DFT results

C1 In1 Mn1 Mo1 (No. 164) by DFT (r2SCAN) -> spontaneous magnetization 0.51 T, spin polarization of the density of states at the Fermi level -21 %
Ba1 Ca2 La1 Te4 (No. 10) by r2SCAN+rVV10 -> 11 component of the elastic stiffness tensor in Voigt notation 74.0 GPa, 12 component of the elastic stiffness tensor in Voigt notation 23.0 GPa, 13 component of the elastic stiffness tensor in Voigt notation 31.6 GPa, 22 component of the elastic stiffness tensor in Voigt notation 73.0 GPa, 23 component of the elastic stiffness tensor in Voigt notation 33.0 GPa, 33 component of the elastic stiffness tensor in Voigt notation 64.4 GPa
A15 Nb3Pb (No. 223) by hybrid DFT (HSE06) -> unit-cell edge length a 5.323 Å; vs experimental value: a = 5.333 Å (diffraction)
Cl2 Cu1 I1 (No. 2) by hybrid DFT (HSE06) -> largest magnitude of the magnetisation integrated over one Cu-centred atomic sphere 0.64 μ_B, largest magnitude of the magnetisation integrated over one Cl-centred atomic sphere 0.14 μ_B
orthorhombic perovskite MgGeO3 by DFT (PBEsol) -> median optical transition energy 10.04 eV
Co1 O6 Sr2 Ti1 (No. 225) by r2SCAN+U and HSE06 -> wavenumber ν̃ of the most intense IR line 238 1/cm, infrared intensity IIR of the strongest IR-active phonon 13434 km/mol, total IR intensity 21438 km/mol, highest polar LO phonon frequency 780 1/cm
ordered Mg0.5Hg0.5Te (No. 115), calculated at 300 K by r2SCAN+rVV10 -> lattice thermal conductivity along the a axis within a single 100 nm grain 1.0 W/(m·K), b-axis lattice thermal conductivity of a single 100 nm grain 1.0 W/(m·K), κL along c in a single 100 nm grain 0.54 W/(m·K)
In1 Mg2 Sr1 (No. 63) by DFT (r2SCAN) -> hyperbolic window width 0.00 eV, mean imaginary dielectric constant ε₂ due to interband transitions at wavelengths of 800 to 2500 nm 34